Simulation summary

Calculations on orthorhombic magnesium germanium nitride (Pna2₁) with HSE06 yield a theoretical Eg of 4.11 eV. When MgGeN2 (Pna21) is measured, the band gap is 4.28 eV (film, optical transmittance).
With r²SCAN, we obtain for monoclinic RuZnSr₂O₆ (C2/m) a dω/dP of the highest-frequency phonon of 6.2 cm-1/GPa, a Grüneisen parameter of the highest-frequency mode of 1.22, a minimum mode Grüneisen parameter for frequencies at or above 50 cm-1 of 0.31 and a B0 of 149 GPa.
With HSE06, we obtain for F on S's site in CaAl4S7 (Pmn21) (site 4b at 0.12 0.31 0.31) a transition level (+1/-1) above Ev of 2.88 eV and a transition level (+1/-1) below Ec of 1.64 eV.
Calculations on BaSn2WO6 (R-3) with r²SCAN yield a theoretical min. direct gap of 2.25 eV.
Calculations on tetragonal beryllium selenide (P4₂/mnm) with AFQMC yield a cohesive energy of the solid of 4.022 eV per atom. As measured, BeSe (F-43m) has a cohesive energy of 725 kJ/mol (heats of formation).
Calculations on tantalum nitride (10-10) [P-62m]/IGZO (11-20) with r²SCAN+rVV10 (remark: this method failed a lab check: work of separation) yield a work of separation (WoS) of 2.73 J/m^2.
With r²SCAN, we obtain for monoclinic Sn₂AuLa (P2₁/m) a bulk resistivity times mean free path along the axis where the product is largest of 131 ×10⁻¹⁶ Ω m².
Calculations on trigonal SnCuAs (P3m1) with r²SCAN yield a principal EFG component Vzz at the As site of 7.92 ×10²¹ V/m², a ηQ(As) of 0.00, an absolute value of the nuclear quadrupole coupling constant of arsenic of 59.5 MHz and a highest NQR transition frequency for As of 29.8 MHz.
Calculations on the Cr 2p core level of rock-salt CrN (Fm-3m) (reference: chromium, in space group 229) with r²SCAN yield a core-level shift excluding final-state screening of -0.73 eV.
With r²SCAN, we obtain for AlNb3O6 (P63/mcm) a net magnetic moment μ of 0.00 μ_B/atom.
With r²SCAN+rVV10 shifted to the HSE06 gap, we obtain for orthorhombic GeS₂F₁₂ (Pnnm) a long-wavelength limit of the optical refractive index n∞ of 1.48, a high-frequency relative permittivity of 2.19, a refractive index at 589 nm of 1.49, a long-wavelength refractive-index anisotropy of 0.046, a 589 nm birefringence of 0.049 and a V-number of 57.
With r²SCAN, we obtain for tetragonal Ag₅Sc₄Y (P4/mmm) an incompressibility of 85 GPa.
With r²SCAN+D4, we obtain for rocksalt cesium fluoride (Fm-3m) an elastic constant C33 of 52.9 GPa, an elastic constant C44 of 7.1 GPa and an elastic constant C66 of 7.1 GPa. As measured, it has a C44 of 7.03 GPa (NaCl structure, single crystal, 298 K, adiabatic, ultrasonic).
With HSE06 + SOC, we obtain for CB electrons in orthorhombic ScCuSrS₃ (Cmcm) a S (300 K, doping 1e+18 cm⁻³) of -451 μV/K, a S (300 K, doping 1e+19 cm⁻³) of -257 μV/K, a S (300 K, doping 1e+20 cm⁻³) of -96 μV/K and a S (300 K, doping 1e+21 cm⁻³) of -27 μV/K.
Calculations on amorphous Co-B alloy (35 at.% B, balance Co) with r²SCAN (remark: a learned potential made the glass) yield a phonon heat capacity Cv(500 K) in the harmonic approximation of 0.543 J g⁻¹ K⁻¹ and a phonon heat capacity Cv(600 K) in the harmonic approximation of 0.557 J g⁻¹ K⁻¹.
With r²SCAN+SOC, we obtain for L12 FePd3 (Pm-3m) a net magnetic moment μ of 1.10 μ_B/atom. Experimentally, FePd3 (Pm-3m) has a saturation moment per atom of 1 μB (Cu3Au type, approximate value).
With HSE06, we obtain for the (102) surface of Ag2GaBS4 (I-4) (ending in S over Ag2GaBS, from the bulk band edges) an E_vac − E_CBM of 3.61 eV.
Calculations on tetragonal Pt₂La₄O (I4/mmm) with r²SCAN yield a wavelength at the reflectance minimum of 440 nm and a reflectivity at the bottom of the spectral dip of 31 %.
Calculations on Rb3ReH8 (I-42m) with r²SCAN yield a principal EFG component Vzz at the Re site of 15.3 ×10²¹ V/m², a ηQ(Re) of 0.00, an absolute value of the nuclear quadrupole coupling constant of rhenium of 715 MHz and a highest NQR transition frequency for Re of 215 MHz.
With r²SCAN, we obtain for orthorhombic CoYSi₃ (Cmmm) an average imaginary part of the interband relative permittivity (800–2500 nm) of 21.
Calculations on interstitial H (Hᵢ) in γ-germanium nitride (Fd-3m) (equilibrated with the crystal's decomposition phases) with r²SCAN with HSE06 band edges yield a defect formation energy with EF halfway between the VBM and CBM of 1.91 eV.
Calculations on monoclinic V₄Hf₂Si₃C₃ (C2/c) with r²SCAN yield a principal EFG component Vzz at the Hf site of -5.85 ×10²¹ V/m², a ηQ(Hf) of 0.61, an absolute value of the nuclear quadrupole coupling constant of hafnium of 477 MHz and a highest NQR transition frequency for Hf of 98.1 MHz.
With r²SCAN with HSE06 band edges, we obtain for the Ni₂In/zinc oxide (0001) interface (remark: this method failed its lab check) an electron injection barrier of 0.25 eV and a hole injection barrier of 2.24 eV.
Calculations on R-3m AgScO2(0001) on C2/m Ga2O3(100) with r²SCAN+rVV10 yield a work of separation (WoS) of 0.756 J/m^2, a shortest distance across the interface of 2.30 angstrom and an interface dipole Δ of -0.251 eV.